First-principles data

* Lu2BaO4 (#227): HSE calculated direct gap Eg^dir 4.93 eV, calculated band gap with SOC 4.36 eV
* SnGeS3 (#12): HSE calculated direct gap Eg^dir 2.59 eV, calculated band gap with SOC 2.37 eV; vs lab value: SnGeS3 (P21/c): band gap = 2.23 eV
* C5H6O2 (#19): HSE calculated direct gap Eg^dir 3.85 eV, calculated band gap with SOC 3.82 eV
* Y2CeCs3Se6 (#12): HSE calculated direct gap Eg^dir 3.01 eV
* Rb2Mg3SiAs4 (C222): HSE calculated direct gap Eg^dir 1.97 eV, calculated band gap with SOC 1.68 eV
* Ru2CaO6 (#162): HSE calculated direct gap Eg^dir 2.52 eV
* ordered Ga0.75Al0.25P (#121): GW (G0W0@r²SCAN) calculated direct gap Eg^dir 2.50 eV, Z(VBM) 0.78, quasiparticle renormalization factor Z at the CBM 0.80, calculated band gap with SOC 2.43 eV, calculated minimum direct band gap with spin-orbit coupling 2.47 eV
* In2MnZnO6 (#146): r²SCAN+U calculated direct gap Eg^dir 2.33 eV
* MnCuNaSe2 (#156): HSE calculated direct gap Eg^dir 1.77 eV
* Cr2TlCl6 (#11): HSE calculated direct gap Eg^dir 0.28 eV
* cubic titanium tetrabromide: BLYP (remark: it relaxed far from the starting structure) calculated direct gap Eg^dir 2.88 eV
* y-yttrium pyrosilicate: GW (G0W0@r²SCAN) calculated direct gap Eg^dir 7.56 eV, Z(VBM) 0.79, quasiparticle renormalization factor Z at the CBM 0.86, calculated band gap with SOC 7.56 eV, calculated minimum direct band gap with spin-orbit coupling 7.56 eV
* CrIn2F6 (#2): HSE calculated direct gap Eg^dir 2.68 eV
* CsBr4Cl (#141): HSE calculated direct gap Eg^dir 2.37 eV, calculated band gap with SOC 2.33 eV
* BaSr2Te3 (P-3m1): HSE calculated direct gap Eg^dir 3.01 eV, calculated band gap with SOC 2.04 eV, calculated minimum direct band gap with spin-orbit coupling 2.74 eV
* Na2GeP2 (Ibam): HSE calculated direct gap Eg^dir 1.73 eV, calculated band gap with SOC 1.46 eV